Calculated properties

Q: What does r2SCAN meta-GGA give for CuAs₂O₆ [#15]?
A: The electron mass (at 10° from a) is 3.0 m_e, the electron mass (along b) is 3.8 m_e and the electron mass (at 10° from the normal to the ab plane) is 17 m_e.

Task: estimate the r2SCAN+rVV10 result for Fr₃IBr₂ [#164].
Answer: field gradient Vzz (I) 1.94 ×10²¹ V/m², field gradient's asymmetry (I) 0.00, quadrupole coupling size (I) 32.2 MHz, highest NQR line (I) 9.66 MHz, field gradient Vzz (Br) -0.49 ×10²¹ V/m² and field gradient's asymmetry (Br) 0.00

Q: What does r2SCAN meta-GGA give for CuGe₂SiP₄ [#121]?
A: The mean Bader charge (Cu) is 0.28 e, the mean Bader charge (Ge) is 0.67 e, the mean Bader charge (Si) is 2.07 e and the mean Bader charge (P) is -0.92 e.

Task: estimate the r2SCAN meta-GGA result for Au4GaAl [P21/c].
Answer: mean Bader charge (Au) -0.65 e, mean Bader charge (Ga) 0.70 e and mean Bader charge (Al) 1.90 e

Q: What does r2SCAN+rVV10 with HSE06 band edges give for hexagonal MoTe₂ (0001) covered by tetragonal LaOF (101)?
A: The valence offset (film less substrate) is -1.62 eV and the conduction offset (film less substrate) is 3.57 eV.

Q: What does r2SCAN meta-GGA give for Ba₁₂MgAu₅ [#71]?
A: The volume is 43 Å³ per atom.

Task: estimate the r2SCAN+rVV10 result for Rb₂CaBrCl₃ [#71].
Answer: nearest neighbours (Ca–Cl) 2.65 Å, nearest neighbours (Ca–Br) 2.78 Å and nearest neighbours (Rb–Cl) 3.17 Å

Q: What does r2SCAN meta-GGA give for MgGa2 [P63/mmc]?
A: The electrons per atom (filled shells, Ga 4s) is 1.1, the band centre from the Fermi level (filled shells, Ga 4s) is -7.02 eV, the electrons per atom (filled shells, Ga 4p) is 2.6 and the band centre from the Fermi level (filled shells, Ga 4p) is -3.69 eV.

Q: What does vdW-DF give for cadmoselite (CdSe)?
A: The volume is 31 Å³ per atom.
As measured, it has a volume of 28.05 Å³/atom (diffraction).

Task: estimate the r2SCAN meta-GGA result for HfGeO4 [I41/a].
Answer: mean electronic relative permittivity 4.338, long-wavelength refractive index (mean over directions) 2.083 and birefringence (extraordinary less ordinary index) -0.059

Task: estimate the r2SCAN meta-GGA result for a (101)-oriented surface of InSe [#139] (Se termination above In).
Answer: tensile surface stress averaged over directions 1.4 N/m

Task: estimate the r2SCAN+rVV10 with HSE06 band edges result for I-42d MgGeAs2(001) on F-43m CuI(100) (remark: not checked against measurements).
Answer: valence offset (film less substrate) -0.40 eV and conduction offset (film less substrate) -1.45 eV

Q: What does r2SCAN+U give for ordered Ba₀.₅Sr₀.₅ThV₂O₆ [#6]?
A: The bulk modulus is 171 GPa.

Q: What does r2SCAN+rVV10 give for β-Sb₂Te₃?
A: The resistivity times mean free path along worst axis is 347 ×10⁻¹⁶ Ω m².

Q: What does r2SCAN0 give for Ti₂AlN MAX phase?
A: The isotropic shear modulus is 145 GPa, the isotropic Young's modulus is 345 GPa, the isotropic Poisson's ratio is 0.189, the elastic constant C11 is 390 GPa, the elastic constant C12 is 78.4 GPa and the elastic constant C13 is 98.9 GPa.
Measurements on it find a shear modulus of 112 GPa (ultrasonic pulse echo), a Young's modulus of 277 GPa (211 MAX phase) and a Poisson's ratio of 0.18 (MAX phase, hexagonal).

Task: estimate the r2SCAN meta-GGA result for YMgCu2Ga2 [P-3m1].
Answer: width of hyperbolic range 0.00 eV and mean interband ε2 from 800 to 2500 nm 32

Task: estimate the HSE06 + spin-orbit coupling result for p-type conduction in CuMgInTe₃ [#8].
Answer: highest power factor over relaxation time (300 K) 7.0 ×10¹⁰ W/(m K² s), highest power factor over relaxation time (600 K) 21 ×10¹⁰ W/(m K² s) and highest power factor over relaxation time (900 K) 36 ×10¹⁰ W/(m K² s)

Task: estimate the r2SCAN+rVV10 result for MnP-type PtSi.
Answer: lattice constant a 5.596 Å, lattice constant b 3.601 Å and lattice constant c 5.935 Å
Experimentally, PtSi (Pnma) has a = 5.595, b = 3.603, c = 5.932 Å (diffraction, on the paper's own axes).

Q: What does r2SCAN meta-GGA give for LaYRhPt [#38]?
A: The states at Fermi level with spin-orbit coupling is 0.57 per eV per atom and the cohesive energy with spin-orbit coupling is 5.61 eV/atom.

Task: estimate the GFN1-xTB (tight binding) result for ordered Ga₀.₈Al₀.₂P₀.₈Sb₀.₂ [#44] (-2% biaxial strain in the (001) plane).
Answer: lowest optical phonon at the zone centre (negative if imaginary) 30.54 cm⁻¹

Task: estimate the r2SCAN meta-GGA result for Mn5Si3-type Y₅Si₃.
Answer: electrons outside the atoms per formula unit 0.40

Task: estimate the r2SCAN+U result for Ba₃CoRu₂O₉ [#63] (at 600 K).
Answer: lattice thermal conductivity 1.9 W/(m K), isotopically pure lattice thermal conductivity 1.9 W/(m K), lattice thermal conductivity in 100 nm grains 1.6 W/(m K), lattice thermal diffusivity 0.65 mm²/s, isochoric heat capacity 2.87 MJ/(m³ K) and heat capacity weighted anharmonic linewidth percent of frequency 4.6

Task: estimate the r2SCAN meta-GGA result for FeCoB2 [Pmn21].
Answer: field gradient Vzz (Fe) -3.11 ×10²¹ V/m², field gradient's asymmetry (Fe) 0.56, field gradient Vzz (Co) -2.29 ×10²¹ V/m², field gradient's asymmetry (Co) 0.40, quadrupole coupling size (Co) 23.2 MHz and highest NQR line (Co) 4.90 MHz

Task: estimate the r2SCAN meta-GGA result for Ti3Si2 [P4/mbm] (remark: metallic, and in good metals electrons carry most of the heat).
Answer: electronic thermal conductivity by Wiedemann Franz at 300 K 23 W/(m K), bulk over shear modulus 1.37, longitudinal sound speed 8.30 km/s, transverse sound speed 5.05 km/s, mean sound speed 5.58 km/s, Debye temperature 672 K and minimum lattice thermal conductivity 1.7 W/(m K)

Q: What does r2SCAN meta-GGA give for PbTi₂O₆ [#162]?
A: The volume is 11 Å³ per atom.

Task: estimate the GFN1-xTB (tight binding) result for NbW₇ [#123].
Answer: volume 17 Å³ per atom

Task: estimate the r2SCAN meta-GGA result for Sc₂NiPdGa₄ [#38].
Answer: elastic constant (C11) 166 GPa, elastic constant (C12) 110 GPa, elastic constant (C13) 71.7 GPa, elastic constant (C22) 203 GPa, elastic constant (C23) 68.5 GPa and elastic constant (C33) 203 GPa

Q: What does r2SCAN+rVV10 give for BaMgS₂ [#62]?
A: The shear modulus is 23.5 GPa, the Young's modulus is 60.5 GPa, the Poisson ratio is 0.29, the density is 3.60 g/cm³, the hydrostatic bulk modulus is 46.3 GPa and the universal anisotropy index is 1.5.

Task: estimate the r2SCAN meta-GGA result for CaIn₂TiO₆ [#146].
Answer: gap slope with pressure 35.3 meV/GPa, calculated gap slope with log volume -5.72 eV, calculated least direct gap slope with log volume -5.76 eV and hydrostatic bulk modulus 162 GPa

Q: What does HSE06 hybrid DFT give for Sn₂P₂Se₆ [#14]?
A: The calculated band gap is 1.9 eV.
Experimentally, Sn2P2Se6 (P21/c) has a band gap of 1.73 eV (single crystal).

Task: estimate the r2SCAN+U result for MnIn2SnO6 [R3] (at 300 K).
Answer: median free path (heat carriers) 88 nm, median speed (heat carriers) 3.0 km/s and median lifetime (heat carriers) 22 ps

Task: estimate the r2SCAN meta-GGA result for PdSiS [#29].
Answer: volume 16 Å³ per atom